Simulation summary

According to r²SCAN, Li₃Sc₂PaS₆ in C2/m, monoclinic has an E above hull of 41 meV/atom, a cohesive energy (E_coh) of 4.97 eV/atom, an electronic density of states at the Fermi level N(EF) of 0.36 per eV per atom, a bare linear specific-heat coefficient γb of 10.2 mJ/(mol K²), a ρ of 3.91 g/cm³ and a formation energy with SOC of -1.893 eV/atom.
According to r2SCAN+U, Ba₃NiO₅ in I4/mcm, tetragonal has an E above hull of 68 meV/atom, an electronic density of states at the Fermi level N(EF) of 0.32 per eV per atom, a bare linear specific-heat coefficient γb of 6.66 mJ/(mol K²) and a ρ of 5.98 g/cm³.
According to r²SCAN, Ti₆RuSb₂ in P6̄2m, hexagonal has an E above hull of 92 meV/atom, a cohesive energy (E_coh) of 4.86 eV/atom, an electronic density of states at the Fermi level N(EF) of 0.81 per eV per atom, a bare linear specific-heat coefficient γb of 17.10 mJ/(mol K²), a ρ of 6.52 g/cm³ and a formation energy with SOC of -0.474 eV/atom.
At the r²SCAN level, TaW₂ in I4/mmm, tetragonal shows an E above hull of 0.0 meV/atom, a cohesive energy (E_coh) of 8.08 eV/atom, an electronic density of states at the Fermi level N(EF) of 0.38 per eV per atom, a bare linear specific-heat coefficient γb of 2.73 mJ/(mol K²), a ρ of 18.43 g/cm³ and a formation energy with SOC of -0.115 eV/atom.
Measurements on SrBi3 (Pm-3m) find a Sommerfeld coefficient of 10.24 mJ/(mol K²) (from the heat capacity, on a single crystal). At the r2SCAN+rVV10 level, SrBi₃ in Pm3̄m, cubic shows an E above hull of 35 meV/atom, a cohesive energy (E_coh) of 2.91 eV/atom, an electronic density of states at the Fermi level N(EF) of 0.42 per eV per atom, a bare linear specific-heat coefficient γb of 3.96 mJ/(mol K²), a ρ of 9.38 g/cm³ and a formation energy with SOC of -0.510 eV/atom.
Measurements on Nb3B4 (Immm) find a density of 7.333 g/cm³ (D7b, orthorhombic, calculated from the unit cell). At the r²SCAN level, Nb₃B₄ in Immm, orthorhombic shows an E above hull of 0.0 meV/atom, a cohesive energy (E_coh) of 7.13 eV/atom, an electronic density of states at the Fermi level N(EF) of 0.28 per eV per atom, a bare linear specific-heat coefficient γb of 4.55 mJ/(mol K²) and a ρ of 7.30 g/cm³.
When CeO (Fm-3m) is measured, the density is 7.9 g/cm³. At the r2SCAN+U level, NaCl-type cerium monoxide (CeO) shows an E above hull of 0.0 meV/atom, an electronic density of states at the Fermi level N(EF) of 0.47 per eV per atom, a bare linear specific-heat coefficient γb of 2.20 mJ/(mol K²) and a ρ of 7.99 g/cm³.
At the r²SCAN level, Hf₄RhCu in P4/mmm, tetragonal shows an E above hull of 4 meV/atom, a cohesive energy (E_coh) of 6.19 eV/atom, an electronic density of states at the Fermi level N(EF) of 0.55 per eV per atom, a bare linear specific-heat coefficient γb of 7.80 mJ/(mol K²), a ρ of 13.07 g/cm³ and a formation energy with SOC of -0.398 eV/atom.
According to r²SCAN, Cu₂Au₄Zn₃ in C2/m, monoclinic has an E above hull of 15 meV/atom, a cohesive energy (E_coh) of 3.03 eV/atom, an electronic density of states at the Fermi level N(EF) of 0.27 per eV per atom, a bare linear specific-heat coefficient γb of 5.76 mJ/(mol K²), a ρ of 13.71 g/cm³ and a formation energy with SOC of -0.171 eV/atom.
At the r²SCAN level, MgCuGa₂ in Cmcm, orthorhombic shows an E above hull of 0.0 meV/atom, a cohesive energy (E_coh) of 3.01 eV/atom, an electronic density of states at the Fermi level N(EF) of 0.19 per eV per atom, a bare linear specific-heat coefficient γb of 1.80 mJ/(mol K²) and a ρ of 5.93 g/cm³.
At the r²SCAN level, ScMgAl₂ in P4/mmm, tetragonal shows an E above hull of 38 meV/atom, a cohesive energy (E_coh) of 3.59 eV/atom, an electronic density of states at the Fermi level N(EF) of 0.30 per eV per atom, a bare linear specific-heat coefficient γb of 2.80 mJ/(mol K²) and a ρ of 2.75 g/cm³.
According to r²SCAN, Ca3Ag4In in P4/mmm has an E above hull of 99 meV/atom, a cohesive energy (E_coh) of 2.78 eV/atom, an electronic density of states at the Fermi level N(EF) of 0.50 per eV per atom, a bare linear specific-heat coefficient γb of 9.36 mJ/(mol K²) and a ρ of 5.92 g/cm³.
At the r²SCAN level, Cu₂AuIn in Pmmn, orthorhombic shows an E above hull of 60 meV/atom, a cohesive energy (E_coh) of 3.48 eV/atom, an electronic density of states at the Fermi level N(EF) of 0.29 per eV per atom, a bare linear specific-heat coefficient γb of 2.68 mJ/(mol K²), a ρ of 11.88 g/cm³ and a formation energy with SOC of -0.089 eV/atom.
According to r²SCAN, La₂CuAu₃Ga₄ in P4̄m2, tetragonal has an E above hull of 13 meV/atom, a cohesive energy (E_coh) of 4.03 eV/atom, an electronic density of states at the Fermi level N(EF) of 0.54 per eV per atom, a bare linear specific-heat coefficient γb of 12.7 mJ/(mol K²), a ρ of 9.91 g/cm³ and a formation energy with SOC of -0.715 eV/atom.
In the lab, Ni3Sn4 (C2/m) shows a density of 8.65 g/cm³ (298 K) and a formation enthalpy of -168 kJ/mol (solution calorimetry in liquid tin). At the r²SCAN level, Ni3Sn4 in C2/m shows an E above hull of 7 meV/atom, a cohesive energy (E_coh) of 4.03 eV/atom, an electronic density of states at the Fermi level N(EF) of 0.39 per eV per atom, a bare linear specific-heat coefficient γb of 6.51 mJ/(mol K²), a ρ of 8.71 g/cm³ and a formation energy with SOC of -0.170 eV/atom.
According to r²SCAN, PdCu₆Ag in P4/mmm, tetragonal has an E above hull of 42 meV/atom, a cohesive energy (E_coh) of 3.80 eV/atom, an electronic density of states at the Fermi level N(EF) of 0.24 per eV per atom, a bare linear specific-heat coefficient γb of 4.64 mJ/(mol K²) and a ρ of 9.78 g/cm³.